{"formula": "Mg2LaTaO6", "sg": "R-3", "xc": "HSE", "remark": "without LO-TO splitting", "ω_max(Γ) [cm⁻¹]": 786}
{"formula": "TaMo5", "sg": "Cmmm", "case": "+1% biaxial strain in the (001) plane", "xc": "GGA-PBEsol", "remark": "without LO-TO splitting", "ω_max(Γ) [cm⁻¹]": 266}
{"formula": "Mo2Co21B6", "sg": "Fm-3m", "xc": "r²SCAN", "remark": "without LO-TO splitting", "ω_max(Γ) [cm⁻¹]": 590}
{"formula": "WCu4", "sg": "R-3m", "xc": "EAM (force field)", "remark": "without LO-TO splitting", "ω_max(Γ) [cm⁻¹]": 244}
{"formula": "CaBi2Te4", "sg": "R-3m", "xc": "r2SCAN+rVV10", "remark": "without LO-TO splitting", "ω_max(Γ) [cm⁻¹]": 200}
{"formula": "BAl3P2As2", "sg": "Pmm2", "xc": "GFN1-xTB (tight binding)", "remark": "without LO-TO splitting", "ω_max(Γ) [cm⁻¹]": 564}
{"formula": "K2SO4", "sg": "Pnma", "xc": "rev-vdW-DF2", "remark": "without LO-TO splitting", "ω_max(Γ) [cm⁻¹]": 1116, "experiment": "highest zone-centre phonon = 1146 cm⁻¹ (powder, Raman)"}
{"formula": "C5H5NO3S", "sg": "P21/c", "case": "at 2 GPa", "xc": "PET-OMat-S+D3(BJ) (machine-learned potential)", "remark": "without LO-TO splitting", "ω_max(Γ) [cm⁻¹]": 3228}
{"formula": "MgTiAuZn", "sg": "F-43m", "xc": "r²SCAN", "remark": "without LO-TO splitting", "ω_max(Γ) [cm⁻¹]": 270}
{"formula": "B4NP3", "sg": "P3m1", "xc": "MACE-MPA-0 (machine-learned potential)", "remark": "without LO-TO splitting", "ω_max(Γ) [cm⁻¹]": 780}
{"formula": "ZrTeHBr", "sg": "R3m", "xc": "HSE06+D3", "remark": "without LO-TO splitting", "ω_max(Γ) [cm⁻¹]": 1111}
{"formula": "Pb2GeSiTe8", "sg": "C2/m", "xc": "r²SCAN", "remark": "without LO-TO splitting", "ω_max(Γ) [cm⁻¹]": 219}
{"formula": "GeS", "sg": "P212121", "xc": "r²SCAN", "remark": "without LO-TO splitting", "ω_max(Γ) [cm⁻¹]": 316}
{"formula": "PtSbS", "sg": "P213", "xc": "r²SCAN", "remark": "without LO-TO splitting", "ω_max(Γ) [cm⁻¹]": 278}
{"formula": "Ir2CoPdSi2", "sg": "P3m1", "xc": "PET-OMat-S (machine-learned potential)", "remark": "without LO-TO splitting", "ω_max(Γ) [cm⁻¹]": 357}
{"formula": "MgSn3O4", "sg": "Pmm2", "xc": "r2SCAN+rVV10", "remark": "without LO-TO splitting", "ω_max(Γ) [cm⁻¹]": 622}
{"formula": "Na3BO3", "sg": "P21/c", "xc": "r²SCAN", "remark": "without LO-TO splitting", "ω_max(Γ) [cm⁻¹]": 1283}
{"formula": "RbLi2YCl6", "sg": "R-3", "case": "at 2 GPa", "xc": "r²SCAN", "remark": "without LO-TO splitting", "ω_max(Γ) [cm⁻¹]": 341}
{"formula": "MnCo2Sn3", "sg": "Cmmm", "xc": "SevenNet-l3i5 (machine-learned potential)", "remark": "without LO-TO splitting", "ω_max(Γ) [cm⁻¹]": 212}
{"formula": "InGa6P7", "sg": "Imm2", "case": "+2.4% biaxial strain in the (001) plane, other dimensions held", "xc": "r²SCAN", "remark": "without LO-TO splitting", "ω_max(Γ) [cm⁻¹]": 365}
{"formula": "FeAgCu2", "sg": "I-4m2", "xc": "LDA", "remark": "without LO-TO splitting", "ω_max(Γ) [cm⁻¹]": 261}
{"formula": "Pb2GeHgTe4", "sg": "Cmmm", "xc": "PET-MAD-S 1.6 (machine-learned potential)", "remark": "without LO-TO splitting", "ω_max(Γ) [cm⁻¹]": 121}
{"formula": "PdNiIn2", "sg": "Fm-3m", "xc": "PET-OMAD-S (machine-learned potential)", "remark": "without LO-TO splitting", "ω_max(Γ) [cm⁻¹]": 160}
{"formula": "CdGeAsSb", "sg": "Cc", "case": "+2% biaxial strain in the (100) plane, other dimensions held", "xc": "r²SCAN", "remark": "without LO-TO splitting", "ω_max(Γ) [cm⁻¹]": 233}